{"formula": "InN (P63mc, Z = 2, 300 K)", "source": "experimental", "unit cell volume [Å³]": 61.54}
{"formula": "Na3VSi4H2O12 (P-1, 44 atoms per cell, diffraction)", "source": "experimental", "unit cell volume [Å³]": 525.9}
{"formula": "NdCu4Ag (AuBe5 type, F-43m, Z = 4, powder, X-ray diffraction)", "source": "experimental", "unit cell volume [Å³]": 378.6}
{"formula": "CaCu3Ru4O12 (Im-3, 40 atoms per cell)", "source": "experimental", "unit cell volume [Å³]": 406.8}
{"formula": "PuOCl (tetragonal, P4/nmm, 6 atoms per cell)", "source": "experimental", "unit cell volume [Å³]": 109.2}
{"formula": "C16H10HgN4O2 (P-1, Z = 1, 85 K, diffraction)", "source": "experimental", "unit cell volume [Å³]": 344.4}
{"formula": "ZnAl2Te4 (defect chalcopyrite, I-4, 14 atoms per cell, 298 K, structure uncertain)", "source": "experimental", "unit cell volume [Å³]": 420}
{"formula": "Zn2Ni21B20 (I4/mmm, Z = 2, 293 K, diffraction)", "source": "experimental", "unit cell volume [Å³]": 742.6}